formula  symmetry  case  theory  remark  result  lab value
MnP-type NiSi  Pnma  Au substituting for Ni, 6.25% Au  AM05  -  near-Fermi-level density of states (DOS, window half-width ≈ 0.4 eV) 0.306 states/eV per atom  -
NiW3  Pm-3m  -  r²SCAN  -  c44 157.1 GPa; ħω_p (directional average) 6.773 eV; directionally averaged resistivity–mean free path product 6.912 10⁻¹⁶ Ω m²; ν (Hill average) 0.370; isotropic aggregate V_P 4.788 km/s; speed of sound (shear waves, polycrystal) 2.177 km/s  -
Hg3C2H2  I213  -  an optimally tuned hybrid with spin-orbit coupling  -  calculated energy gap 5.2 eV  -
NiRb2Cl6  Fm-3m  -  HSE06  -  calculated E_g (direct) 1.69 eV  -
Ni2ScH6  P6/mmm  -  r²SCAN  -  calculated density 4.54 g/cm3; energy relative to the most stable decomposition products 4 meV atom⁻¹; cohesive energy E_c 3.34 eV/atom; density of states at the Fermi energy 0.09 per eV per atom  -
In3NaAs2Te2  Pmc21  -  r2SCAN+rVV10  -  calculated E_g (direct) 0.44 eV  -
Nb5Te4  I4/m  -  r²SCAN  -  density of states at the Fermi energy 0.567 per eV per atom  -
CuFe2O2F4  P21/c  -  r²SCAN  -  largest site-resolved magnetic moment 3.68 Bohr magnetons; μ_0M 0.00 T; energy gain of the FM state over the most stable alternative spin configuration -245 meV per magnetic atom  -
aluminum antimonide (AlSb)  F-43m  -  PET-OMat-S (machine-learned potential)  -  average volume per atom 30 Å³ per atom  volume 28.86 Å³/atom (diffraction)
PrPt2H2  P6/mmm  -  r²SCAN  -  formation energy -0.7 eV/atom  -
ZrVO3(PO4)  P-3  -  r²SCAN  without LO-TO splitting  maximum zone-center phonon frequency (no LO-TO splitting) 1152 1/cm  -
B3N2As  I-4m2  -3% [100] uniaxial strain, lateral dimensions fixed  HSE06  -  calculated energy gap 1.0 eV  -
sodium indate (NaInO2)  R-3m  -  GGA-PBEsol  -  lowest ω_opt(Γ) (< 0 if imaginary) 146.6 1/cm; isotropic average of the lattice thermal conductivity tensor at 300 K 9.877 W m⁻¹ K⁻¹; phonon thermal conductivity perpendicular to the c-axis at 300 K 12.48 W m⁻¹ K⁻¹; κ_l,avg (300 K, no isotope scattering) 9.888 W m⁻¹ K⁻¹  -
Hg3SbS4Cl  R3  -  r2SCAN+rVV10  -  magnetic moment per atom 0.0 μB/atom  -
Al2Ga2Sm  I4/mmm  -  r²SCAN  -  calculated density 5.93 g/cm3; energy relative to the most stable decomposition products 9 meV atom⁻¹; density of states at the Fermi energy 0.40 per eV per atom  -
Rb2C2O5  P-1  -  r²SCAN  -  calculated density 2.93 g/cm3; cohesive energy E_c 5.18 eV/atom  -
layered RhLiO2  -  -  r²SCAN  -  relative coherence contribution to the lattice thermal conductivity at 300 K (BTE, r2SCAN) 5 %; lattice thermal conductivity anisotropy ratio κ_max/κ_min at 300 K (BTE, r2SCAN) 2.93; lattice thermal conductivity along the least conductive direction at 300 K (BTE, r2SCAN) 2.77 W m⁻¹ K⁻¹; mean relative spectral width of the phonon modes at 300 K from Boltzmann transport theory at the r²SCAN level 6.1 %; r2SCAN Boltzmann-transport lattice thermal conductivity κ_l along the best-conducting direction at 300 K 8.13 W m⁻¹ K⁻¹; Λ_50 at 300 K (phonon BTE, r2SCAN) 7.8 nm  -
Cs2AuBi  Cmcm  temperature: 600, carriers: electrons, doping: 19  r²SCAN  -  clamped-ion permittivity ε_∞ used for AMSET transport calculations 7.2  -
bcc molybdenum  -  under 10 GPa  GGA-PBEsol  doubtful  λ_ep 0.418  Mo (bcc, Im-3m) at ambient pressure: electron–phonon coupling constant 0.41
RhCsGe  P4/nmm  -  r2SCAN+rVV10  -  calculated density 6.35 g/cm3; cohesive energy E_c 4.00 eV/atom; density of states at the Fermi energy 0.185 per eV per atom  -
ordered In0.5Ga1.5S3  R3  neutral In_{Ga} defect (site 3 of 3), supercell size: 30 atoms, reference: pure elements  r²SCAN  -  formation energy -0.1 eV  -
AlMn2B4  Immm  -  r²SCAN  -  magnetic moment per atom 0.0 μB/atom  -
CaBi2O4  I4/mmm  -  HSE06  -  calculated E_g (direct) 1.78 eV  -
xenotime yttrium orthophosphate  I41/amd  -  r²SCAN  -  calculated density 4.25 g/cm3; energy relative to the most stable decomposition products -193 meV atom⁻¹; cohesive energy E_c 6.43 eV/atom  density 4.307 g/cm³ (xenotime, 298 K)